Calculated properties

* SrMgSF2 in No. 99: r2SCAN shear modulus 28.8 GPa, Young's modulus 75.2 GPa, Poisson ratio 0.31, density 3.46 g/cm³, hydrostatic bulk modulus 58.9 GPa, universal anisotropy index 2.1
* thortveitite-type indium disilicate: AFQMC on the volume (with the RPA's size correction) volume by AFQMC 11.94 Å³ per atom, correction by AFQMC to the volume -0.4 %, bulk modulus by AFQMC 176 GPa; vs experiment: volume 11.89 Å³/atom (300 K, diffraction)
* ScAl3N4 in Cm: r2SCAN percent change of axes for 1 percent of volume (a) 0.40, percent change of axes for 1 percent of volume (b) 0.29, percent change of axes for 1 percent of volume (c) 0.25
* SrBi2O4 in No. 80: r2SCAN quadrupole coupling size (Bi) 588 MHz, highest NQR line (Bi) 97.7 MHz
* Ca2Pt6Si in C2/m: r2SCAN (remark: metallic, and in good metals electrons carry most of the heat) bulk over shear modulus 2.77, longitudinal sound speed 4.19 km/s, transverse sound speed 2.07 km/s, mean sound speed 2.32 km/s, Debye temperature 266 K, minimum lattice thermal conductivity 0.68 W/(m K)
* C7H8N2O2 in No. 9: r2SCAN+rVV10 energy above hull 315 meV/atom, cohesive energy 4.77 eV/atom, density 1.53 g/cm³
* SrSnVF6 in No. 163: r2SCAN+U energy above hull 162 meV/atom, density 4.29 g/cm³, formation energy with spin-orbit coupling -3.093 eV/atom
* Sr2NiCu3Sb4 in No. 115: r2SCAN states at the Fermi level per eV per atom of its element (Sr 4d) 0.27, states at the Fermi level per eV per atom of its element (Ni 3d) 1.02, states at the Fermi level per eV per atom of its element (Cu 3d) 0.12, states at the Fermi level per eV per atom of its element (Sb 5s) 0.036, states at the Fermi level per eV per atom of its element (Sb 5p) 0.46
* FeSb3(PO4)6 in No. 146: r2SCAN+U shifted to the HSE06 gap onset of direct absorption at 1 per μm 4.74 eV, theoretical onset above band gap 0.08 eV, onset of direct absorption at 10 per μm 5.10 eV, direct absorption at 589 nm 0.00 per μm, efficiency of an ideal solar cell 0.5 μm thick by direct absorption 0.0 %
* Ag5Zn4Ga in No. 123: r2SCAN plasma frequency 8.08 eV, rms Fermi velocity 13.4 ×10⁵ m/s, resistivity times mean free path 10.4 ×10⁻¹⁶ Ω m², lowest plasma frequency 7.57 eV, highest plasma frequency 8.32 eV, resistivity times mean free path along best axis 9.81 ×10⁻¹⁶ Ω m²
* Nb2AlSb3 in P-4m2: r2SCAN bulk modulus 122 GPa
* melt-quenched amorphous Al2HfO5, silicon at the oxygen position (SiO), averaged over sites: HSE06 (remark: this method failed its lab check; a learned potential made the glass) transition level above valence band (+2/-2) 4.22 eV, transition level below conduction band (+2/-2) 1.52 eV
* W2N (ditungsten nitride) in No. 194: LDA volume 11.8 Å³/atom
* MgS in F-43m: a thermal average over PBEsol's bands (fitted to HSE06's) electrons' conductivity mass on HSE06's bands 0.291 mₑ
* (10-11)-oriented Ti5Al2C3 MAX phase surface, Al termination above Ti and Al: r2SCAN work function 4.08 eV
* Ba2PtF6 in Cmce: r2SCAN shifted to the HSE06 gap refractive index at long wavelengths 1.58, electronic permittivity 2.51, refractive index at 589 nm 1.60, birefringence at long wavelengths 0.003, birefringence at 589 nm 0.003, Abbe number 63
* NaCa2BiO in P4/mmm: PBEsol (remark: without LO-TO splitting) top optical phonon 334 cm-1
* Na2BeGe2O6 in No. 43: r2SCAN mean electron mass 0.46 m_e
* Cu2MnSnTe2Se2 in C2: HSE06 theoretical band gap 0.81 eV
* ZrCoSn in No. 189: r2SCAN plasma frequency 1.77 eV, rms Fermi velocity 3.16 ×10⁵ m/s, resistivity times mean free path 51.7 ×10⁻¹⁶ Ω m², lowest plasma frequency 0.87 eV, highest plasma frequency 2.81 eV, resistivity times mean free path along best axis 20.8 ×10⁻¹⁶ Ω m²
* Ga2C4As2N2H16S7 in No. 15: HSE06 theoretical least direct gap 3.80 eV
* AgMgInS3 in Cm: HISS+SOC (remark: doubtful) hole mass (harmonic mean over directions) 1.040 m_e
* bixbyite indium(III) oxide in No. 206, vacancy–tin defect pair (VO–SnIn): r2SCAN binding energy (positive if they attract) (Sn_In(+1) + v_O(+2) → Sn_In–v_O(+3)) -0.96 eV
* La6RhCo in No. 148, nickel at the rhodium position (NiRh), 1 out of 4: SOGGA density of states within about 0.4 eV of the Fermi level 1.187 states/eV per atom